Calculations on IrNiY2(010) [P2_1/m] (4.1 Å thick film) with DFT-PBEsol yield a work function φ of 3.34 eV. With DFT-r2SCAN, we obtain for Sm3Co6Sn5 [Immm] a maximum atomic-sphere spin moment excluding 4f moments of 1.91 μB and an energy of the lowest competing magnetic order relative to the lowest altermagnetic order of -102 meV per magnetic atom. With DFT-r2SCAN, we obtain for Bi4Se3 [C2/m] a V/N of 32.6 Å^3/atom. Experimentally, Bi4Se3 (R-3m) has a volume of 30.08 Å³/atom (diffraction). With DFT-r2SCAN, we obtain for CuGe3Sc3 [C2/m] a formation energy from the elements of -0.78 eV atom⁻¹.